Pd2B [No. 58], ε_biax = -2.4% in the (100) plane | HSE | lowest q = 0 optical phonon frequency ν_opt (minus sign if imaginary) 86.90 cm-1
CdHgZn2Se4 [No. 38] | r²SCAN | lowest q = 0 optical phonon frequency ν_opt (minus sign if imaginary) 23.89 cm-1 | orientation-averaged phonon thermal conductivity at room temperature 2.384 W/m-K | κl,avg (300 K, no isotope scattering) 2.416 W/m-K
NaKSe [No. 129] | vdW-DF-cx | lowest q = 0 optical phonon frequency ν_opt (minus sign if imaginary) -33.06 cm-1
BaSrZn [No. 216] | PET-MAD-S 1.6 (machine-learned potential) | lowest q = 0 optical phonon frequency ν_opt (minus sign if imaginary) 86.60 cm-1
Sr3Sc2O5Se [No. 123] | N12 | lowest q = 0 optical phonon frequency ν_opt (minus sign if imaginary) 25.69 cm-1 | average electronic part of the relative permittivity 4.766 | orientationally averaged refractive index in the long-wavelength limit 2.183 | ne − no -0.012
Zr3Ag2AuAl3 [No. 189] | GGA-PBEsol | lowest q = 0 optical phonon frequency ν_opt (minus sign if imaginary) 76.65 cm-1
Ruddlesden-Popper Sr2TiO4 [No. 139] | GGA-PBEsol | lowest q = 0 optical phonon frequency ν_opt (minus sign if imaginary) 113.7 cm-1 | orientation-averaged phonon thermal conductivity at room temperature 5.553 W/m-K | lattice contribution to the thermal conductivity normal to the c axis at room temperature 6.004 W/m-K | c-axis lattice thermal conductivity at room temperature 4.651 W/m-K | κl,avg (300 K, no isotope scattering) 5.572 W/m-K; vs measured: Sr2TiO4 (I4/mmm): thermal conductivity 2.9 W/(m K) (film, 200 nm, along c, 295 K, time-domain thermoreflectance)
Ba4BiTaO8 [No. 65] | r2SCAN+D3(BJ) | lowest q = 0 optical phonon frequency ν_opt (minus sign if imaginary) -95.03 cm-1 | average electronic part of the relative permittivity 4.554 | orientationally averaged refractive index in the long-wavelength limit 2.134
HfTiSn2C4 [No. 156], ε_biax = -3% in the (11-20) plane | GGA-PBEsol | lowest q = 0 optical phonon frequency ν_opt (minus sign if imaginary) 50.21 cm-1
Pb3GeS3Se [No. 160] | GGA-PBEsol | lowest q = 0 optical phonon frequency ν_opt (minus sign if imaginary) -59.31 cm-1
CdHgSe2 [No. 160] | rVV10 | lowest q = 0 optical phonon frequency ν_opt (minus sign if imaginary) 16.22 cm-1
Au2GaBS4 [I-4] | GGA-PBEsol | lowest q = 0 optical phonon frequency ν_opt (minus sign if imaginary) -26.35 cm-1
AgHf2Ti [No. 123] | HSE | lowest q = 0 optical phonon frequency ν_opt (minus sign if imaginary) 92.64 cm-1
Zr4SnGe [No. 74] | PET-OMat-S (machine-learned potential) | lowest q = 0 optical phonon frequency ν_opt (minus sign if imaginary) 71.97 cm-1
Pt5Mg [No. 123], keeping the Pt5Ag lattice | HSE12 | lowest q = 0 optical phonon frequency ν_opt (minus sign if imaginary) 45.51 cm-1
AgHg2GaTe4 [I-42m], -1.2% biaxial strain in the (001) plane | GGA-PBEsol | lowest q = 0 optical phonon frequency ν_opt (minus sign if imaginary) 24.29 cm-1
Rh2O3(II)-type Ga2O3, ε_biax = +1% in the (010) plane | HSE | lowest q = 0 optical phonon frequency ν_opt (minus sign if imaginary) 135.9 cm-1
PdTe2 [No. 164], uniaxial strain ∥ [0001]: -1.5% | AM05 (remark: doubtful: the differences between the cells may be largely numerical noise or rounding) | lowest q = 0 optical phonon frequency ν_opt (minus sign if imaginary) 66.66 cm-1
AgCuCdSnSeS3 [No. 1], ε_biax = -3% in the (010) plane | r²SCAN | lowest q = 0 optical phonon frequency ν_opt (minus sign if imaginary) 39.35 cm-1
CdIn4P4S [No. 160] | r²SCAN | lowest q = 0 optical phonon frequency ν_opt (minus sign if imaginary) 36.76 cm-1 | orientation-averaged phonon thermal conductivity at room temperature 21.66 W/m-K | lattice contribution to the thermal conductivity normal to the c axis at room temperature 24.23 W/m-K | κl,avg (300 K, no isotope scattering) 22.19 W/m-K
TiPtAu [No. 129] | PET-MAD-S 1.6 (machine-learned potential) | lowest q = 0 optical phonon frequency ν_opt (minus sign if imaginary) 57.82 cm-1
Hg4SSe3 [No. 160], keeping the Cd4SSe3 lattice | r²SCAN | lowest q = 0 optical phonon frequency ν_opt (minus sign if imaginary) 15.12 cm-1
2H-WS2 [P63/mmc], +1% biaxial strain in the (0001) plane | r2SCAN+D3(BJ) | lowest q = 0 optical phonon frequency ν_opt (minus sign if imaginary) 25.60 cm-1 | orientation-averaged phonon thermal conductivity at room temperature 127.5 W/m-K | lattice contribution to the thermal conductivity normal to the c axis at room temperature 189.6 W/m-K | c-axis lattice thermal conductivity at room temperature 3.471 W/m-K | κl,avg (300 K, no isotope scattering) 178.2 W/m-K; vs measured: unstrained WS2 (P63/mmc): thermal conductivity 53 W/(m K) (bilayer), thermal conductivity 124 W/(m K) (in the basal plane, 295 K), thermal conductivity 2.9 W/(m K) (along c, 295 K, frequency-domain thermoreflectance)
SrCaAg2Ni2Si4 [C222] | MACE-MPA-0 (machine-learned potential) | lowest q = 0 optical phonon frequency ν_opt (minus sign if imaginary) 65.79 cm-1